Computed values

Cu2MnS3 (C2/m) by r2SCAN meta-GGA -> calculated energy band gap 0.00 eV
LiTlInCl<sub>6</sub> (P312, No. 149) by r2SCAN+rVV10 -> calculated energy band gap 0.00 eV
Lu2Si2O7 (Fd-3m) by HSE06 hybrid DFT -> calculated energy band gap 7.00 eV; vs experiment: Lu2Si2O7 (C2/m): optical gap = 7.15 eV (10 K, exciton peak in synchrotron VUV luminescence excitation)
La<sub>2</sub>TiN<sub>2</sub>S<sub>2</sub> (I4/mmm, No. 139) by Hartree-Fock -> calculated energy band gap 7.89 eV
Ru<sub>5</sub>Ni<sub>3</sub> (P-6m2, No. 187) by HSE06 hybrid DFT -> calculated energy band gap 0.00 eV
Na<sub>6</sub>BaI<sub>8</sub> (Fm-3m, No. 225) by HSE06 hybrid DFT -> calculated energy band gap 4.64 eV
CaZn<sub>2</sub>Ti<sub>8</sub>O<sub>19</sub> (P1, No. 1) by HSE06 hybrid DFT -> calculated energy band gap 4.34 eV
Ta<sub>3</sub>Al, (010)-oriented film, ~10 Å thick, indexed on the ordered crystal's axes, outermost Al replaced by Ga by r2SCAN meta-GGA -> calculated energy band gap 0.00 eV